Table 8. First electron affinity of some elements
Element	EA (kJ/mol)
Rh	110
Be	unbound
Ge	119
Mn	unbound
He	unbound
Kr	unbound
Hf	17
Sb	101
Se	195
Zr	42